Computed values

Calculations on C18H16BrN [P-1] with r2SCAN+rVV10 yield a calculated band gap of 3.13 eV.
Calculations on HfRhPt4 [C2/m] with r2SCAN yield a mean Bader basin volume (Hf) of 11.3 Å³, a mean Bader basin volume (Rh) of 14.7 Å³ and a mean Bader basin volume (Pt) of 17.0 Å³.
Calculations on Na2AgP2O7 [C2/c] (at 300 K) with r2SCAN yield a lattice thermal conductivity within one 100 nm grain (a) of 1.3 W/(m K), a lattice thermal conductivity within one 100 nm grain (b) of 1.1 W/(m K) and a lattice thermal conductivity within one 100 nm grain (c) of 1.5 W/(m K).
With r2SCAN+rVV10, we obtain for strontium monocarbide [C2/m] a layer thickness between outermost nuclei of 3.24 Å, a layer spacing in the crystal of 7.23 Å and a shortest contact between layers of 4.46 Å.
With r2SCAN, we obtain for Cs2MoO2S2 [C2/c] a lowest optical phonon at the zone centre (negative if imaginary) of 26.43 cm⁻¹, a mean electronic relative permittivity of 3.188 and a long-wavelength refractive index (mean over directions) of 1.786.
Calculations on C2/c PrNbO4(110) on C2/c BiVO4(11-1) with r2SCAN+rVV10 with HSE06 band edges (remark: 4f levels left out) yield a valence offset (film less substrate) of -0.882 eV and a conduction offset (film less substrate) of 1.22 eV.
With HSE06, we obtain for WTe3Se8 [R-3m] (1 GPa) a calculated band gap of 0.00 eV.
With r2SCAN, we obtain for osmium ditelluride [Pnma] an energy of formation of -0.08 eV per atom.
Calculations on electrons in alpha-quartz GeO2 [P3121] with r2SCAN with spin–orbit coupling yield a highest power factor over relaxation time (300 K) of 2.7 ×10¹⁰ W/(m K² s), a highest power factor over relaxation time (600 K) of 7.4 ×10¹⁰ W/(m K² s) and a highest power factor over relaxation time (900 K) of 13 ×10¹⁰ W/(m K² s).
Calculations on Zn4SSe3 [Amm2] (-1% axial strain in the [010] direction) with PBEsol yield a volume of 21.5 Å³ per atom.
Calculations on the (0001) surface of La2Ir7 [R-3m] with r2SCAN (remark: on (0001), O next to La, H to Ir) yield an energy of H2O's fragments side by side in r2SCAN of -1.71 eV.
With r2SCAN+U, we obtain for MgGaMoO4 [Imma] a mean on site force constant (Mg) of 177 N/m, a mean on site force constant (Ga) of 323 N/m, a mean on site force constant (Mo) of 400 N/m and a mean on site force constant (O) of 230 N/m.
Calculations on La2Cu6P5 [I4/mmm] with r2SCAN yield a reflectance (450 nm) of 40 %, a reflectance (550 nm) of 39 %, a reflectance (633 nm) of 41 % and a reflectance (650 nm) of 42 %.
With r2SCAN, we obtain for Cu(HSeO3)2 [P21/c] an electron mass (at 6° from the normal to the bc plane) of 6.4 m_e and an electron mass (along b) of 40 m_e.
Calculations on SrInSn3 [Pnma] with r2SCAN yield an energy of formation of -0.26 eV per atom.
Calculations on Sr2NiRuZn6 [R-3m] with r2SCAN yield a reflectance (450 nm) of 45 %, a reflectance (550 nm) of 47 %, a reflectance (633 nm) of 47 % and a reflectance (650 nm) of 47 %.
Calculations on Sb2B2P3As [P3m1] with LDA yield a volume of 17.2 Å³ per atom.
With r2SCAN+U, we obtain for strontium cobalt tungstate [P2_1/c] (remark: without LO-TO splitting) a top optical phonon of 837 cm⁻¹. When Sr2CoWO6 (I4/m) is measured, the highest zone-centre phonon is 850 cm⁻¹ (powder, 295 K, unpolarised Raman scattering).
With r2SCAN+U, we obtain for LiV2O2F3 [Cc] an energy of formation of -2.88 eV per atom.
With MACE-MPA-0 (machine-learned potential), we obtain for Sc6AlN7 [Immm] (remark: without LO-TO splitting) a top optical phonon of 658 cm⁻¹.
With r2SCAN+rVV10 with HSE06 band edges, we obtain for W(110) on LiTaO3(11−20) (lithium niobate structure) an electron barrier of 1.27 eV.
Calculations on a dilute P dopant in Sc4GeS2 [Cmcm] with r2SCAN (remark: it replaces Ge; with a chemical potential of -2.45 eV for the replaced atom) yield a heat of solution from its element of -3.62 eV.
With r2SCAN with spin–orbit coupling, we obtain for electrons in Cu2ZnSiS4 [Pmn21] a Seebeck coefficient at 900 K (doping 1e+18 per cm³) of -549 μV/K, a Seebeck coefficient at 900 K (doping 1e+19 per cm³) of -358 μV/K, a Seebeck coefficient at 900 K (doping 1e+20 per cm³) of -212 μV/K and a Seebeck coefficient at 900 K (doping 1e+21 per cm³) of -119 μV/K.
Calculations on helium [Fm-3m] with r2SCAN+rVV10 yield a vibrational free energy (50 K) of -17 meV/atom, a vibrational free energy (100 K) of -52 meV/atom, a vibrational free energy (200 K) of -140 meV/atom, a vibrational free energy (298 K) of -239 meV/atom, a vibrational free energy (600 K) of -590 meV/atom and a vibrational free energy (1000 K) of -1115 meV/atom.